Calculated properties

[r2SCAN meta-GGA] K2EuF5 (space group Pnma): magnetization M = 0.00 μB per atom
[r2SCAN+rVV10] YBiO4 (space group Cmmm): magnetization M = 0.00 μB per atom
[r2SCAN+U] Na₃Ni₃IO₈ (space group R3̄m): magnetization M = 0.40 μB per atom
[rev-vdW-DF2] olivine lithium iron phosphate (remark: in its own antiferromagnetic order): magnetization M = 0.00 μB per atom [measured: saturation moment per atom 0.6286 μB (orthorhombic olivine, single crystal, in a saturating field, 5 K, pulsed-field magnetization)]
[r2SCAN+D4] scandium oxybromide (ScOBr) (space group R3̄m): magnetization M = 0.00 μB per atom
[r2SCAN+rVV10] CsUS₃ (space group P6₃/mmc): magnetization M = 0.00 μB per atom
[r2SCAN meta-GGA] ScTiAu₄ (space group P4/mmm): magnetization M = 0.00 μB per atom
[DFT (PBEsol)] PrMn₂Ge₂ (space group I4/mmm) (remark: doubtful: the run may have ended in a false, metastable or unconverged electronic or spin state): magnetization M = 1.14 μB per atom [measured: saturation moment per atom 1.18 μB (single crystal, 0 K, magnetization)]